First-principles data

With r2SCAN+rVV10, we obtain for PdTaF6 (space group No. 225) a cell volume per atom of 19 Å³ per atom.
Calculations on VRuRhZn (space group No. 216) with HSEsol yield a cell volume per atom of 13 Å³ per atom.
Calculations on K3Hg2PaSe6 (space group No. 12) with r2SCAN+rVV10 yield a cell volume per atom of 29 Å³ per atom.
Calculations on AgAlCl5 (space group No. 15) with r2SCAN+rVV10 yield a cell volume per atom of 26 Å³ per atom.
Calculations on FeRuIrGa (space group F-43m) with DFT (r2SCAN) yield a cell volume per atom of 13 Å³ per atom.
With DFT (r2SCAN), we obtain for Ti3WO8 (space group No. 71) a cell volume per atom of 11 Å³ per atom.
Calculations on Bi2CuCoO6 (space group P21/c) with HSE06+D3 yield a cell volume per atom of 12 Å³ per atom.
With DFT (r2SCAN), we obtain for Ba3Mg2Cu2As4 (space group No. 164) a cell volume per atom of 26 Å³ per atom.
Calculations on TiIr2Ga (space group No. 225) with PET-OMat-S (machine-learned potential) yield a cell volume per atom of 15 Å³ per atom.
Calculations on Bi2Ir2O7 (space group Fd-3m) (-1.6% uniaxial strain along [111]) with DFT (PBEsol) yield a cell volume per atom of 12 Å³ per atom.
Experimentally, YBO3 (Cmcm) has a volume of 10.89 Å³/atom (diffraction). With DFT (r2SCAN), we obtain for yttrium orthoborate (YBO3) (space group No. 2) a cell volume per atom of 11 Å³ per atom.
Calculations on TaMo7 (space group Im-3m) with DFT (LDA) yield a cell volume per atom of 15 Å³ per atom.
Calculations on Y2CuZn16 (space group No. 160) with DFT (r2SCAN) yield a cell volume per atom of 15 Å³ per atom.
With r2SCAN+rVV10, we obtain for YInN2 (space group R-3m) a cell volume per atom of 13 Å³ per atom.
Calculations on Sr3Ag2Zn4 (space group No. 12) with DFT (r2SCAN) yield a cell volume per atom of 26 Å³ per atom.
When unstrained Ga2O3 (C2/m) is measured, the volume is 10.44 Å³/atom (273 K, diffraction). With SevenNet-l3i5 (machine-learned potential), we obtain for β-gallia (space group No. 12) (-1% biaxial strain in the (001) plane) a cell volume per atom of 11 Å³ per atom.
Calculations on NiScInTe3 (space group No. 63) with r2SCAN+rVV10 yield a cell volume per atom of 26 Å³ per atom.
Calculations on Cs2Eu(CO3)2 (space group R-3m) with DFT (r2SCAN) yield a cell volume per atom of 17 Å³ per atom.
With DFT (r2SCAN), we obtain for Ag2Zn2Ga5 (space group No. 2) a cell volume per atom of 17 Å³ per atom.
Experiment gives Cs2AgF4 (I4/mmm) a volume of 21.27 Å³/atom (diffraction). Calculations on Cs2AgF4 (space group No. 64) with DFT (r2SCAN) yield a cell volume per atom of 21 Å³ per atom.
Calculations on NiBTe3 (space group P-3m1) with r2SCAN+rVV10 yield a cell volume per atom of 23 Å³ per atom.
With r2SCAN+U, we obtain for Ba2YMoO6 (space group No. 12) a cell volume per atom of 15 Å³ per atom.
With DFT (r2SCAN), we obtain for Ti3AlB4N2 (space group No. 194) a cell volume per atom of 9 Å³ per atom.
With optB86b-vdW, we obtain for SiS (space group Cmc21) a cell volume per atom of 22 Å³ per atom.
With rVV10, we obtain for C7H4I2Se (space group No. 11) a cell volume per atom of 16 Å³ per atom.
With r2SCAN+rVV10, we obtain for HgTe3 (space group No. 5) a cell volume per atom of 32 Å³ per atom.
With hybrid DFT (HSE06), we obtain for Pb2SeS (space group No. 166) a cell volume per atom of 28 Å³ per atom.
With r2SCAN+rVV10, we obtain for Cs2KGdI6 (space group Fm-3m) a cell volume per atom of 50 Å³ per atom.
Calculations on C7H7LaN2O8 (space group No. 2) with r2SCAN+rVV10 yield a cell volume per atom of 10 Å³ per atom.
Calculations on LiMgGaAlPbBi (space group No. 6) with DFT (r2SCAN) yield a cell volume per atom of 25 Å³ per atom.
With r2SCAN+rVV10, we obtain for Na3GdAt6 (space group C2) a cell volume per atom of 40 Å³ per atom.
With DFT (r2SCAN), we obtain for Rb3KI4 (space group No. 65) (-3% biaxial strain in the (001) plane) a cell volume per atom of 47 Å³ per atom.